DFT results

Compound & Symmetry & Case & Functional & Remark & Result & measured \\
\hline
rhombohedral KRhF6 & R-3 & (11-20) facet, 3.7 Å thick & DFT-r2SCAN & - & avg. NN distance r_NN 1.967 Å; separation of the film's two opposite outermost atomic planes 2.628 Å; shortest interatomic distance d_min 1.857 Å & - \\
rhombohedral CsO3I & R3m & - & DFT-r2SCAN & doubtful & avg. NN distance r_NN 2.094 Å; unit-cell parameter c 8.089 Å & c = 8.087 Å \\
GaAl4N2P3 & I-4m2 & +1.6% biaxial strain in the (001) plane, other dimensions held & DFT-r2SCAN & - & avg. NN distance r_NN 2.146 Å; min. Ga–1NN distance 2.316 Å; maximum first-shell bond length around gallium 2.316 Å & - \\
rock-salt plutonium antimonide & - & (001) plane strained biaxially by +2.25%, remaining dimensions unchanged & DFT-PBEsol & - & avg. NN distance r_NN 3.067 Å; min. Sb–1NN distance 3.067 Å; maximum first-shell bond length around antimony 3.136 Å & - \\
orthorhombic elemental selenium & C2221 & uniaxially strained by -3% along [010], zero transverse strain & rev-vdW-DF2 & - & avg. NN distance r_NN 2.310 Å; min. Se–1NN distance 2.310 Å; maximum first-shell bond length around selenium 2.513 Å & - \\
orthorhombic VMo & Cmmm & in the VAl lattice & DFT-r2SCAN & - & avg. NN distance r_NN 2.642 Å; mean bond length between the Mo site and its 12 nearest neighbours 2.713 Å & - \\
tetragonal FrRb2TaO4 & I-42m & (001) plane strained biaxially by +2%, remaining dimensions unchanged & DFT-r2SCAN & - & avg. NN distance r_NN 2.292 Å; min. Rb–1NN distance 2.812 Å; maximum first-shell bond length around rubidium 2.812 Å & - \\
orthorhombic tritantalum pentanitride & - & shear strain of +2.25% between the [001] and [010] directions & DFT-r2SCAN & - & avg. NN distance r_NN 1.995 Å; min. Ta–1NN distance 1.949 Å; maximum first-shell bond length around tantalum 2.280 Å & - \\
orthorhombic dimanganese boride & Fddd & shear strain of +2.4% between the [001] and [100] directions & DFT-r2SCAN & - & avg. NN distance r_NN 2.098 Å; min. Mn–1NN distance 2.113 Å; maximum first-shell bond length around manganese 2.687 Å & - \\
orthorhombic MgCd3SeTe3 & Pmm2 & uniaxially strained by +2% along [010], zero transverse strain & DFT-r2SCAN & - & avg. NN distance r_NN 2.774 Å; min. Cd–1NN distance 2.715 Å; maximum first-shell bond length around cadmium 2.847 Å & - \\
Ba2CoAuN2 & Pmmm & on the lattice of Ba2CoCuN2 & DFT-PBEsol & - & avg. NN distance r_NN 2.112 Å; mean bond length between the Au site and its 2 nearest neighbours 1.857 Å & - \\
tetragonal MnFe5Tl4 & P4/mmm & in the MnFe5Al4 lattice & DFT-PBEsol & - & avg. NN distance r_NN 2.419 Å; mean bond length between the Tl site and its 8 nearest neighbours 2.491 Å & - \\
orthorhombic Ag3PSe4 & Pmn21 & (100) facet, 15.7 Å thick & DFT-r2SCAN & - & avg. NN distance r_NN 2.368 Å; separation of the film's two opposite outermost atomic planes 15.78 Å; shortest interatomic distance d_min 2.183 Å & - \\
tetragonal Sr5Mg4Zn & P4/mmm & (101) facet, 15.9 Å thick & DFT-PBEsol & - & avg. NN distance r_NN 3.395 Å; separation of the film's two opposite outermost atomic planes 15.42 Å; shortest interatomic distance d_min 3.119 Å & - \\
tetragonal Nb5Ag2 & I4/mmm & (110) plane strained biaxially by +2.4%, remaining dimensions unchanged & DFT-r2SCAN & - & avg. NN distance r_NN 2.827 Å; min. Ag–1NN distance 2.846 Å; maximum first-shell bond length around silver 3.402 Å & - \\
hexagonal BaCdOS & P63mc & (11-20) facet, 8.3 Å thick & DFT-HSE06 & - & avg. NN distance r_NN 2.271 Å; separation of the film's two opposite outermost atomic planes 6.444 Å; shortest interatomic distance d_min 2.058 Å & - \\
cubic TiAg & Pm-3m & in the TiRu lattice & DFT-PBEsol & - & avg. NN distance r_NN 2.638 Å; mean bond length between the Ag site and its 8 nearest neighbours 2.638 Å & - \\
orthorhombic SnSiO4 & Cmmm & (010) facet, 12.9 Å thick & DFT-r2SCAN & - & avg. NN distance r_NN 1.844 Å; separation of the film's two opposite outermost atomic planes 12.10 Å; shortest interatomic distance d_min 1.740 Å & - \\
MgVGe & P4/nmm & (100) surface, 9.5 Å film & DFT-PBEsol & - & avg. NN distance r_NN 2.568 Å; separation of the film's two opposite outermost atomic planes 7.745 Å; shortest interatomic distance d_min 2.457 Å & - \\
trigonal tellurium & P3121 & (0001) facet, 4.0 Å thick & DFT-r2SCAN & - & avg. NN distance r_NN 2.595 Å; separation of the film's two opposite outermost atomic planes 1.284 Å; shortest interatomic distance d_min 2.595 Å & - \\
monoclinic MgCuGaTe3 & Cm & in the MgCuInTe3 lattice & DFT-HSE06 & - & avg. NN distance r_NN 2.685 Å; mean bond length between the Ga site and its 4 nearest neighbours 2.705 Å & - \\
monoclinic ZrTiTe4 & C2/m & uniaxially strained by +2.4% along [100], zero transverse strain & rVV10 & - & avg. NN distance r_NN 2.852 Å; min. Zr–1NN distance 2.917 Å; maximum first-shell bond length around zirconium 2.924 Å & - \\
tetragonal CsKSe & P4/nmm & in the CsKS lattice & DFT-HSE06 & - & avg. NN distance r_NN 3.270 Å; mean bond length between the Se site and its 9 nearest neighbours 3.484 Å & - \\
tetragonal Ag4CuAuBi2Te8 & I-4m2 & in the Ag4CuAuV2Te8 lattice & DFT-r2SCAN & - & avg. NN distance r_NN 2.822 Å; mean bond length between the Bi site and its 4 nearest neighbours 3.016 Å & - \\